When unstrained BN (F-43m) is measured, the volume is 5.91 Å³/atom (diffraction). At the SevenNet-0 (machine-learned potential) level, BN (F-43m) (-2% uniaxial strain along [110]) shows a volume of 5.9 Å^3/atom.
Measurements on La (Fm-3m) find a volume of 37.03 Å³/atom (diffraction). According to r2SCAN+D4, fcc lanthanum metal (Fm-3m, #225) has a volume of 36.7 Å^3/atom.
According to r²SCAN, Er2CBi (P63/mmc, #194) has a volume of 21.9 Å^3/atom.
According to r2SCAN+U, Ra2NdFeO5 (Ima2, #46) has a volume of 17.0 Å^3/atom.
According to r2SCAN+D4, N3S4Cl (Cmcm, #63) has a volume of 19.8 Å^3/atom.
At the r²SCAN level, SrCa2Tl3 (P4/mmm) shows a volume of 30.3 Å^3/atom.
According to HSE, CdZnGe2O6 (C2/c) has a volume of 12.1 Å^3/atom.
According to r²SCAN, LaOs2Si2 (I4/mmm, #139) (spin-paired calculation) has a volume of 18.0 Å^3/atom.
Measurements on CdGa2S4 (I-4) find a volume of 22.37 Å³/atom (diffraction). At the LDA level, cadmium thiogallate (CdGa2S4) shows a volume of 21.2 Å^3/atom.
According to GGA-PBE, BaBe2SbAs (P4/mmm) has a volume of 22.1 Å^3/atom.
Measurements on BaMg2Si2 (I4/mmm) find a volume of 23.98 Å³/atom (diffraction). At the GGA-PBEsol level, BaMg2Si2 (I4/mmm, #139) shows a volume of 23.2 Å^3/atom.
According to r2SCAN+rVV10, ScCI (C2/m, #12) has a volume of 21.5 Å^3/atom.
At the GFN1-xTB (tight binding) level, B3 beryllium telluride (+1.5% (001) biaxial strain) shows a volume of 21.8 Å^3/atom.
At the r2SCAN+U level, MnOF (I-42d) shows a volume of 10.8 Å^3/atom.
According to r²SCAN, AuCuSn2 (P-3m1, #164) has a volume of 20.6 Å^3/atom.
When NaNO3 (R-3c) is measured, the volume is 12.69 Å³/atom (diffraction). At the r²SCAN level, nitrate of soda (NaNO3) (Ama2, #40) shows a volume of 12.3 Å^3/atom.
According to r2SCAN+rVV10, FeCr(BO3)2 (P21/c, #14) has a volume of 8.7 Å^3/atom.
At the PET-OMat-S+D3(BJ) (machine-learned potential) level, CuInF4 (C2/m) (-1.6% biaxial strain in the (001) plane) shows a volume of 14.1 Å^3/atom.
At the r²SCAN level, Ba2CaUO6 (P21/c, #14) shows a volume of 16.4 Å^3/atom.
According to r2SCAN+rVV10, Cu2Hg3S2Cl6 (P-1, #2) has a volume of 25.3 Å^3/atom.
At the r2SCAN+U level, FeTi2VO7 (P-1, #2) shows a volume of 10.4 Å^3/atom.
At the GGA-PBEsol level, RbBi2F7 (Pmmn, #59) shows a volume of 18.1 Å^3/atom.
At the r2SCAN+U level, Li3Fe5VF18 (P321, #150) shows a volume of 11.4 Å^3/atom.
At the GGA-PBE level, CmPtAl (Pnma, #62) shows a volume of 20.4 Å^3/atom.
According to GGA-PBEsol, Al2AsP (R3m, #160) (superlattice with 2/2 periodicity) has a volume of 21.7 Å^3/atom.
According to r²SCAN, Ti4Tc2C5 (P-3m1, #164) has a volume of 10.4 Å^3/atom.
In the lab, unstrained TaCo3 (Pm-3m) shows a volume of 12.36 Å³/atom (diffraction). According to r²SCAN, L12 TaCo3 (Pm-3m, #221) (uniaxial [001] strain of -1%) has a volume of 11.6 Å^3/atom.
According to r2SCAN+rVV10, Bi8B27O36F9 (P1) has a volume of 13.1 Å^3/atom.
At the r2SCAN+D4 level, W2MoTe2Se4 (Amm2) shows a volume of 25.1 Å^3/atom.
According to r²SCAN, HoIrPtSi2 (P4/nmm, #129) has a volume of 16.6 Å^3/atom.
At the r²SCAN level, RhCuH3 (P3m1) shows a volume of 7.1 Å^3/atom.
At the r2SCAN+U level, MnSn2O6 (P-421m) shows a volume of 11.1 Å^3/atom.